Calculated properties

ULi2Rb3Br9 (P-3m1) by r2SCAN+U → 4p orbital population per Rb atom (occupied states) 6.0, barycentre of the filled part of the Rb 4p band referenced to the valence band edge E_v -9.90 eV, 6d orbital population per U atom (occupied states) 2.3, 5f orbital population per U atom (occupied states) 2.8, barycentre of the filled part of the U 5f band referenced to the valence band edge E_v -0.80 eV, 4p orbital population per Br atom (occupied states) 5.5
TiMgK2O4 (I-4) by HSE06 → theoretical direct gap E_g^dir 5.60 eV, density 2.73 g/cm3, formation energy with respect to competing phases 21 meV/atom
Ti2Sn3S10 (P-3m1) by r2SCAN+D3(BJ) → lowest q = 0 optical phonon frequency ν_opt (minus sign if imaginary) 15.98 cm⁻¹
Ca3MgIn2 (Cmmm) by r2SCAN → shortest Ca–In bond length 3.25 Å, shortest Ca–Mg bond length 3.35 Å
Bi4ZnMgBa2 (I-4m2) by r2SCAN+rVV10 → ΔH_f -0.72 eV per atom
TiZnSb (P4/nmm) by r2SCAN → wavelength at the reflectance minimum 520 nm, reflectivity at the dip 44 %
Np2TlNa3Te6 (C2/m) by r2SCAN+rVV10 → volume per atom 32.6 A^3/atom
gold(I) sulfide (Pn-3m), hole-type charge carriers by HSE06 with spin–orbit coupling → thermoelectric power at 300 K and a carrier density of 1e+18 cm⁻³ 405 uV/K, thermoelectric power at 300 K and a carrier density of 1e+19 cm⁻³ 218 uV/K, thermoelectric power at 300 K and a carrier density of 1e+20 cm⁻³ 87 uV/K, thermoelectric power at 300 K and a carrier density of 1e+21 cm⁻³ 40 uV/K
MgZn2Al6 (C2/m) by r2SCAN → L* 95, CIELAB red-green coordinate a* -1, b* value -1, CIELAB chroma C* 2
Al2BaSe4 (Cccm), keeping the BaAl2S4 lattice by r2SCAN → theoretical E_gap 3.38 eV
silver gallium telluride (I-42d), uniaxial strain ε = -1.5% along [110] by HSE06 → unit-cell parameter a 6.332 Å, cell length c 12.26 Å, density 5.850 g/cm3, mean nearest-neighbor separation 2.674 Å, shortest Te nearest-neighbour distance 2.637 Å, longest Te–X distance (X = first-shell neighbor) 2.794 Å; vs experiment: unstrained AgGaTe2 (chalcopyrite, I-42d): a = 6.301, c = 11.96 Å (298 K), density 6.05 g/cm³ (X-ray)
ZrDy2Li2S6 (C2/m) by r2SCAN shifted to the HSE06 gap → long-wavelength refractive index 2.44, ε_∞ 5.94, n(589 nm) 2.62, static electronic birefringence 0.180, birefringence Δn at 589 nm 0.234, E_onset (direct absorption, α = 1/μm) 3.18 eV
Al2Ga5P3Sb4 (R3m), pressure: 1.5 GPa by PET-OMAD-S+D3(BJ) (machine-learned potential) → volume per atom 23.5 A^3/atom
D022 Ni3Ta, +1.2% biaxial strain parallel to (100) by PBEsol → volume per atom 12.0 A^3/atom; vs experiment: unstrained Ni3Ta (I4/mmm): volume 12.26 Å³/atom (diffraction)
YZn12–AlGaN2 (10-10) interface by r2SCAN → areal energy density of the interface 1.23 J/m²
RuLa2Ba4SbO12 (C2/m) by r2SCAN → electron effective mass 2.90 m_e